DFT results

Q: What does PBEsol+SOC give for CrRuIrGa(110) surface (F-43m, No. 216) (film thickness 6.3 Å) (remark: not the ground state)?
A: The net magnetic moment μ is 0.46 μ_B/atom.

Q: What does r²SCAN+rVV10 give for C20H18Fe3N4O18 (P-1)?
A: The formation energy relative to the convex hull is 166 meV per atom, the E_coh is 5.15 eV per atom and the mass per unit volume is 2.29 g/cc.

Q: What does PET-OMAD-S (machine-learned potential) give for BaY3Pd (Pm-3m, No. 221)?
A: The lowest optical phonon frequency at Γ (imaginary shown as negative) is 43.89 1/cm.

Task: estimate the r2SCAN meta-GGA result for Ni3IrSb8 (P2/m, No. 10).
Answer: Ni-3d N(EF) per eV per Ni atom 0.32, Ir-5d N(EF) per eV per Ir atom 0.26, Sb-5s N(EF) per eV per Sb atom 0.047 and Sb-5p N(EF) per eV per Sb atom 0.29

Q: What does r2SCAN meta-GGA give for CsSbO(OH)4 (P-1, No. 2)?
A: The square root of the a-axis mean-square displacement of Cs at 298 K is 0.155 Å, the r.m.s. amplitude of vibration of cesium parallel to the b axis at 298 K is 0.152 Å, the rms thermal displacement of Cs atoms parallel to c at 298 K is 0.140 Å, the square root of the a-axis mean-square displacement of Sb at 298 K is 0.132 Å, the r.m.s. amplitude of vibration of antimony parallel to the b axis at 298 K is 0.128 Å and the rms thermal displacement of Sb atoms parallel to c at 298 K is 0.101 Å.

Q: What does SG4 give for a two-dimensional crystal of HfSn4S9Se (Cm, No. 8) (1 layer thick) (remark: doubtful: it includes the strain energy of another functional's geometry)?
A: The formation energy from the elements is -0.61 eV per atom.

Q: What does HSE06+BSE give for SrHOF (P63mc, No. 186) (shear strain of +3% between the [1-100] and [11-20] directions)?
A: The binding energy of the first direct exciton is 1.222 eV, the E_opt (first bright exciton) is 5.376 eV and the n at 589 nm including e–h interaction is 1.655.

Q: What does r²SCAN+U shifted to the HSE06 gap give for Sr2VMoO6 (Cmmm, No. 65)?
A: The n (E ∥ a, λ = 589 nm) is 1.18, the b-axis refractive index at 589 nm is 3.34 and the refractive index nc at 589 nm is 3.15.

Task: estimate the r2SCAN meta-GGA result for Pd5CdP (P4/mmm, No. 123).
Answer: lattice parameter a 3.935 Å and cell length c 6.996 Å

Task: estimate the r2SCAN meta-GGA result for lutetium oxysulphide (P-3m1, No. 164).
Answer: dω/dP of the highest-frequency phonon 3.1 cm-1/GPa, Grüneisen parameter of the highest-frequency mode 0.85, minimum of −∂ln ωi/∂ln V over modes with ωi ≥ 50 cm-1 0.8 and B 137 GPa

Task: estimate the r²SCAN+rVV10 result for elpasolite cesium sodium scandium chloride.
Answer: formation energy relative to the convex hull 0.0 meV per atom, E_coh 3.96 eV per atom and mass per unit volume 3.22 g/cc

Q: What does r²SCAN with hybrid band edges give for amorphous Hf0.9Mg0.1O1.9 on GaN (remark: a learned potential made the glass; this method failed a lab check: barrier for electrons)?
A: The conduction band discontinuity (Hf0.9Mg0.1O1.9 relative to GaN) is 1.84 eV.

Q: What does r2SCAN meta-GGA give for Dy3Cu4Ge4 (Immm, No. 71)?
A: The elastic shear modulus is 75.2 GPa, the tensile modulus is 183 GPa, the Poisson's coefficient ν is 0.22, the mass per unit volume is 8.98 g/cc, the incompressibility K is 109 GPa and the universal anisotropy index (5G_V/GR + KV/KR − 6) is 0.10.

Q: What does PET-OMat-S (machine-learned potential) give for Ir3Ni3Ge2Si2 (Cm, No. 8) (remark: without LO-TO splitting)?
A: The highest optical phonon frequency at Γ is 403 1/cm.

In the lab, unstrained AlAs (F-43m) shows a thermal conductivity of 98 W/(m K) (300 K) and a thermal conductivity of 91 W/(m K) (300 K, handbook value). In the lab, unstrained AlAs (sphalerite, F-43m) shows a thermal conductivity of 84 W/(m K) (300 K).
Task: estimate the PET-OMat-S (machine-learned potential) result for aluminium arsenide (P42/mnm, No. 136) (-3.6% [110] uniaxial strain).
Answer: average κL at 300 K 21.73 W/(m·K), κph(300 K) perpendicular to the c axis 17.84 W/(m·K), phonon thermal conductivity along the c-axis at 300 K 29.51 W/(m·K) and orientation-averaged phonon thermal conductivity at 300 K for isotopically pure material 21.73 W/(m·K)

Q: What does r2SCAN meta-GGA give for MgLu2HfO6 (R3, No. 146)?
A: The conduction-band effective mass is 0.47 m0.

Task: estimate the r2SCAN meta-GGA result for Sr3MgGe2 (Ibam, No. 72).
Answer: square root of the a-axis mean-square displacement of Sr at 298 K 0.124 Å, r.m.s. amplitude of vibration of strontium parallel to the b axis at 298 K 0.127 Å, rms thermal displacement of Sr atoms parallel to c at 298 K 0.130 Å, square root of the a-axis mean-square displacement of Mg at 298 K 0.122 Å, r.m.s. amplitude of vibration of magnesium parallel to the b axis at 298 K 0.110 Å and rms thermal displacement of Mg atoms parallel to c at 298 K 0.119 Å

Task: estimate the G₀W₀@r²SCAN (with r²SCAN's spin-orbit coupling added) result for barium zirconium borate (R-3c, No. 167).
Answer: computed lowest direct G₀W₀ quasiparticle gap including SOC 7.27 eV and computed G0W0+SOC direct–fundamental gap difference 0.00 eV

Q: What does vdW-DF give for ZnIn2GeO6 (R-3, No. 148) (same cell size and shape as ZnIn2SiO6)?
A: The computed min. direct gap is 1.869 eV.

Task: estimate the r2SCAN meta-GGA result for Ag2SnF7 (C2/c, No. 15).
Answer: EFG tensor eigenvalue Vzz for Ag 8.55 ×10²¹ V/m², electric field gradient asymmetry η at the silver nucleus 0.53, EFG tensor eigenvalue Vzz for Sn -7.48 ×10²¹ V/m² and electric field gradient asymmetry η at the tin nucleus 0.40

Q: What does r2SCAN meta-GGA give for Ti8N5(201) surface (P-4m2, No. 115)?
A: The surface formation energy is 2.22 J m⁻².

Task: estimate the r2SCAN meta-GGA result for Ca2Pt2Si (C2/c, No. 15).
Answer: cell volume per atom 20.6 Å³ per atom

Task: estimate the r²SCAN+rVV10 result for a tetragonal TaO2 (100)/hexagonal Si3N4 (10-10) junction (remark: this method failed a lab check: work of separation).
Answer: work per unit area to separate the interface into two free surfaces 2.47 J m⁻²

Q: What does DFT (PBEsol) give for SrSiAs2 (I-42d, No. 122)?
A: The formation energy from the elements is -0.61 eV per atom.

Task: estimate the r²SCAN+rVV10 and r²SCAN result for aurous chloride (I41/amd, No. 141).
Answer: electron–LO-phonon coupling constant αe 0.177, conduction-band polaron binding energy 3.6 meV, conduction-band polaron mass 0.19 m0, hole Fröhlich parameter αh 0.347, polaron binding energy Ep (holes) 7.2 meV and hole polaron effective mass 0.45 m0

Q: What does r2SCAN meta-GGA give for Na2Pd2USe4 (C2/m, No. 12)?
A: The NN Pd–Se separation is 2.49 Å, the NN U–Se separation is 2.79 Å and the NN Na–Se separation is 3.06 Å.

Q: What does r2SCAN meta-GGA give for CaEr2S4 (Pnma)?
A: The electron–LO-phonon coupling constant αe is 1.51, the conduction-band polaron binding energy is 60 meV, the conduction-band polaron mass is 0.64 m0, the hole Fröhlich parameter αh is 2.08 and the polaron binding energy Ep (holes) is 84 meV.

Task: estimate the r²SCAN+rVV10 with HSE06 band edges result for a Pr atom occupying a Ga lattice site (Pr(Ga)) in GaAl3Sb4 (P-43m, No. 215) (Δμ at the growth limit of lowest defect ΔHf).
Answer: defect formation energy at the valence band maximum (q = +2) 3.33 eV, defect formation energy at the valence band maximum (q = +1) 2.75 eV, defect formation energy at the valence band maximum (q = 0) 2.52 eV and defect formation energy at the valence band maximum (q = -1) 3.98 eV

Task: estimate the r2SCAN meta-GGA result for InAl2As3 (Cc, No. 9) (remark: signs depend on the cell's orientation).
Answer: SHG coefficient d33 54.5 pm/V, SHG coefficient d12 38.5 pm/V, SHG coefficient d11 -38.3 pm/V, SHG coefficient d32 -26.9 pm/V, SHG coefficient d31 -26.6 pm/V and SHG coefficient d13 0.72 pm/V

Task: estimate the r²SCAN+rVV10 result for a fcc Th (100)/cubic PrN (100) junction (remark: this method failed a lab check: work of separation).
Answer: work per unit area to separate the interface into two free surfaces 2.44 J m⁻²

Q: What does r2SCAN meta-GGA give for ZrRuAl (Cmcm)?
A: The DOS at the Fermi level is 0.54 per eV per atom.

Task: estimate the r²SCAN+rVV10 with HSE06 band edges result for half-Heusler ThNiSn (110)/TiO2 (110) (P42/mnm).
Answer: valence-band edge of ThNiSn above that of TiO2 2.92 eV and conduction-band edge of ThNiSn above that of TiO2 -0.219 eV